- monoclinic KGeTaO5 [No. 15]: MACE-MPA-0 (machine-learned potential) lowest optical phonon at the zone centre (negative if imaginary) 83.18 cm⁻¹
- rhombohedral CdCN2 (cadmium carbodiimide) [No. 166], -0.75% strain applied along the [11-20] axis: r2SCAN volume 13.2 Å³ per atom [observed: unstrained CdCN2 (R-3m): volume 13.10 Å³/atom (diffraction)]
- cubic Mn2Ir6B [No. 225]: r2SCAN states at the Fermi level per eV per atom of its element (Mn 3d) 0.47, states at the Fermi level per eV per atom of its element (Ir 5d) 0.72, states at the Fermi level per eV per atom of its element (B 2p) 0.18
- trigonal In3AlP2As2 [No. 156]: PBEsol volume 25.4 Å³ per atom
- K3(B12H12)Br [R-3m]: r2SCAN elastic constant (C11) 31.5 GPa, elastic constant (C12) 12.9 GPa, elastic constant (C13) 11.8 GPa, elastic constant (C33) 28.2 GPa, elastic constant (C44) 15.5 GPa, elastic constant (C14) 2.9 GPa
- orthorhombic CrCoNiRh [No. 47]: r2SCAN elastic constant (C44) 162 GPa, elastic constant (C55) 153 GPa, elastic constant (C66) 142 GPa
- rhombohedral Y2Ir3Al [No. 166]: r²SCAN, intrinsic part, bands filled at 300 K spin Hall conductivity in r2SCAN with the spin along its own flow 293 ħ/e S/cm, spin Hall conductivity in r2SCAN 255 ħ/e S/cm
- tetragonal LaSb2O4Br [No. 123]: r2SCAN mean electron effective mass 0.27 electron masses
- Zr7PS12 [R-3]: r2SCAN mean Bader charge (Zr) 2.13 e, mean Bader charge (P) -1.66 e, mean Bader charge (S) -1.11 e
- orthorhombic Ti (titanium) [No. 69]: r2SCAN colour CIELAB (L*) 73, colour CIELAB (a*) 6, colour CIELAB (b*) -3, colour CIELAB (C*) 6
- cubic Sr2AuAs [No. 225]: PBEsol lowest optical phonon at the zone centre (negative if imaginary) 62.70 cm⁻¹, mean lattice thermal conductivity at 300 K 1.224 W/(m K), mean lattice thermal conductivity at 300 K with a single isotope of each element 1.225 W/(m K)
- cubic In4GeS4 [No. 205]: r2SCAN shear modulus 19 GPa, Young's modulus 49 GPa
- tetragonal TiCo5Ga2 [No. 139]: r2SCAN plasma frequency 4.24 eV, rms Fermi velocity 4.79 ×10⁵ m/s, resistivity times mean free path 15.6 ×10⁻¹⁶ Ω m², lowest plasma frequency 2.77 eV, highest plasma frequency 4.81 eV, resistivity times mean free path along best axis 12.4 ×10⁻¹⁶ Ω m²
- triclinic GaCl2F [No. 2]: r²SCAN+rVV10 density 3.10 g/cm³
- MnAuTe4 [P2/m]: r²SCAN+rVV10 net magnetic moment 0.67 μB per atom
- amorphous silicon lanthanum boron oxide (La/(Si+La+B) = 0.4, B/(Si+La+B) = 0.06): r²SCAN+rVV10 (remark: a learned potential made the glass; this method failed its lab check; its conductivities tend to be low) Allen-Feldman thermal conductivity (600 K) 0.744 W/(m K)
- rhombohedral Fe3Co4 [No. 160]: r²SCAN + SOC magnetic anisotropy constant -0.29 MJ/m³, magnetic anisotropy energy -0.021 meV per magnetic atom, spin magnetisation 2.36 T
- Li2CaUF8 [I-4]: r²SCAN+U shifted to the HSE06 gap onset of direct absorption at 1 per μm 4.83 eV, calculated onset above band gap 1.39 eV, onset of direct absorption at 10 per μm 7.06 eV, direct absorption at 589 nm 0.00 per μm, efficiency of an ideal solar cell 0.5 μm thick by direct absorption 0.1 %
- tetragonal KAg2PS4 [No. 121], hole-type charge carriers: HSE06 + SOC Seebeck coefficient at 600 K (doping 1e+18 per cm³) 529 μV/K, Seebeck coefficient at 600 K (doping 1e+19 per cm³) 334 μV/K, Seebeck coefficient at 600 K (doping 1e+20 per cm³) 170 μV/K, Seebeck coefficient at 600 K (doping 1e+21 per cm³) 94 μV/K
- orthorhombic N3Br (bromine azide) [No. 36], 4 GPa: HSE06+D3 calculated band gap 2.97 eV
- Co2Mn3O8 [Pmn21]: r²SCAN+U bulk modulus 165 GPa
- AgAlSe2 [P3m1]: r2SCAN rms displacement at 298 K (Ag, c) 0.099 Å, rms displacement at 298 K (Ag, perpendicular to c) 0.375 Å, rms displacement at 298 K (Al, c) 0.129 Å, rms displacement at 298 K (Al, perpendicular to c) 0.107 Å, rms displacement at 298 K (Se, c) 0.105 Å, rms displacement at 298 K (Se, perpendicular to c) 0.096 Å
- tetragonal MgHgZn2Se4 [No. 121], Zn monovacancy (VZn), under the most favorable growth conditions for the defect: r²SCAN+rVV10 with HSE06 band edges (remark: further charges may be stable) formation energy with Fermi level at valence band top (charge +4) 2.18 eV, formation energy with Fermi level at valence band top (charge +3) 1.70 eV, formation energy with Fermi level at valence band top (charge +2) 1.53 eV, formation energy with Fermi level at valence band top (charge 0) 2.13 eV, formation energy with Fermi level at valence band top (charge -1) 2.52 eV, formation energy with Fermi level at valence band top (charge -2) 3.41 eV
- tetragonal Mg2TiRh3 [No. 123]: r2SCAN (remark: metallic, and in good metals electrons carry most of the heat) bulk over shear modulus 1.99, longitudinal sound speed 5.73 km/s, transverse sound speed 3.14 km/s, mean sound speed 3.51 km/s, Debye temperature 426 K, minimum lattice thermal conductivity 1.1 W/(m K)
- orthorhombic CZSiS: r2SCAN lattice thermal conductivity along a at 300 K by the Boltzmann equation in r2SCAN 7.86 W/(m K), lattice thermal conductivity along b at 300 K by the Boltzmann equation in r2SCAN 6.63 W/(m K), lattice thermal conductivity along c at 300 K by the Boltzmann equation in r2SCAN 8.64 W/(m K), free path beyond which half of the heat is carried at 300 K by the Boltzmann equation in r2SCAN 204.9 nm, mean lattice thermal conductivity with one isotope of each element at 300 K by the Boltzmann equation in r2SCAN 7.77 W/(m K), share of the heat-carrying phonons' scattering that is by four-phonon collisions at 300 K by the Boltzmann equation in r2SCAN 12.3 %
- monoclinic Nd2(SO4)3 (neodymium sulphate) [No. 15]: r2SCAN mean on site force constant (Nd) 206 N/m, mean on site force constant (S) 1254 N/m, mean on site force constant (O) 369 N/m
- Al0.3125Ga0.6875As/Al0.1875Ga0.8125As on GaAs(110): HSE06 + SOC electron barrier from the first layer into the second -0.121 eV, hole barrier from the first layer into the second -0.064 eV, calculated first layer's gap 1.719 eV, calculated second layer's gap 1.534 eV
- ThN (100) on top of ZnAs (100): r²SCAN+rVV10 shortest distance across 3.01 Å, interface dipole -2.64 eV
- BaSi7P10 [P1], electrons: HSE06 + SOC highest power factor over relaxation time (with a coefficient of at least 100 microvolt per K, 300 K) 8.3 ×10¹⁰ W/(m K² s)
- orthorhombic AlCrF5 [No. 71]: r²SCAN+U shifted to the HSE06 gap refractive index at 589 nm (along a) 1.43, refractive index at 589 nm (along b) 1.42, refractive index at 589 nm (along c) 1.43
- tetragonal KAgPo [No. 129]: SOGGA (remark: without LO-TO splitting) highest zone-center phonon frequency 125 cm⁻¹
- rhombohedral RbPbCl3 (rubidium lead trichloride) [No. 167], using the RbPbBr3 cell parameters: HSE06 calculated band gap 3.54 eV